Within r2SCAN, Ce4ThO10 [I4/m] is found to have a r2SCAN gap without the coupling of 2.19 eV.

Zn2SnSiAs4 [I-42m] was studied in r2SCAN, where its r2SCAN gap without the coupling equals 0.38 eV.

Cs2Sn3Sb2S10 [P21/c] was studied in r2SCAN, where its r2SCAN gap without the coupling equals 2.07 eV. In the lab, Cs2Sn3Sb2S10 (monoclinic) shows a band gap of 2.34 eV.

Within r2SCAN, NaCdAsO4 [Pnma] is found to have a r2SCAN gap without the coupling of 2.92 eV.

Within r2SCAN, Ca7NbSi2N9 [P21/m] is found to have a r2SCAN gap without the coupling of 2.41 eV.

NaNbN2 [R-3m] was studied in r2SCAN, where its r2SCAN gap without the coupling equals 1.32 eV.

Within r2SCAN, NaIBr [C2/m] is found to have a r2SCAN gap without the coupling of 1.54 eV.

Rb2SnAs2S6 [P-3] was studied in r2SCAN, where its r2SCAN gap without the coupling equals 1.21 eV.

KNaAl2H8 [R-3m] was studied in r2SCAN, where its r2SCAN gap without the coupling equals 5.36 eV.

Within r2SCAN, C6H4CuNO2 [Fdd2] is found to have a r2SCAN gap without the coupling of 1.11 eV.

CdZn2PBr3 [Pm] was studied in r2SCAN, where its r2SCAN gap without the coupling equals 2.09 eV.

Within r2SCAN, Hg2SiTe4 [I-4] is found to have a r2SCAN gap without the coupling of 0.91 eV.

Within r2SCAN, YCuMgSe3 [P21/m] is found to have a r2SCAN gap without the coupling of 0.98 eV.

TaTe2Br6 [P-1] was studied in r2SCAN, where its r2SCAN gap without the coupling equals 0.98 eV.

ReO2Cl3 [Pnnm] was studied in r2SCAN, where its r2SCAN gap without the coupling equals 2.17 eV.

Within r2SCAN, barium molybdate(VI) (BaMoO4) [I41/amd] is found to have a r2SCAN gap without the coupling of 4.36 eV. In the lab, BaMoO4 (scheelite, I41/a) shows an optical gap of 4.3 eV (powder, solid-state synthesis at 900 C, crystallite size 154 nm, UV-Vis absorption).

SrTaSbO6 [P-31c] was studied in r2SCAN, where its r2SCAN gap without the coupling equals 3.77 eV.

Within r2SCAN, Mg2GeSiN4 [Pmn21] is found to have a r2SCAN gap without the coupling of 3.07 eV.

Li6HgI8 [Fm-3m] was studied in r2SCAN, where its r2SCAN gap without the coupling equals 1.34 eV.

RbK2Mg3H9 [R-3m] was studied in r2SCAN, where its r2SCAN gap without the coupling equals 3.46 eV.

Within r2SCAN, Na2MgHfS4 [P2/m] is found to have a r2SCAN gap without the coupling of 1.68 eV.

Within r2SCAN, C8H15N3O3S [P-1] is found to have a r2SCAN gap without the coupling of 3.25 eV.

Within r2SCAN, Na2PtS2 [Cmc21] is found to have a r2SCAN gap without the coupling of 1.42 eV.

Within r2SCAN, ordered PtSe0.5S1.5 [C2/m] is found to have a r2SCAN gap without the coupling of 0.98 eV.

Within r2SCAN, Ca2(Cl2)(SO4)2 [C2/m] is found to have a r2SCAN gap without the coupling of 2.51 eV.

C16H13N3O2 [P-1] was studied in r2SCAN, where its r2SCAN gap without the coupling equals 1.84 eV.

Within r2SCAN, BaPtP2O7 [Pnma] is found to have a r2SCAN gap without the coupling of 1.28 eV.

Ag2CdSiS4 [I-42m] was studied in r2SCAN, where its r2SCAN gap without the coupling equals 1.41 eV. As measured, Ag2CdSiS4 (Pmn21) has a band gap of 2.56 eV (powder, diffuse reflectance).

Within r2SCAN, AgSbBr4 [C2/c] is found to have a r2SCAN gap without the coupling of 2.27 eV.

C6H4BrHgNO2 [C2/c] was studied in r2SCAN, where its r2SCAN gap without the coupling equals 3.01 eV.

La3AlS6 [Cmc21] was studied in r2SCAN, where its r2SCAN gap without the coupling equals 2.55 eV.

Fr3Y(AsO4)2 [P-3m1] was studied in r2SCAN, where its r2SCAN gap without the coupling equals 4.54 eV.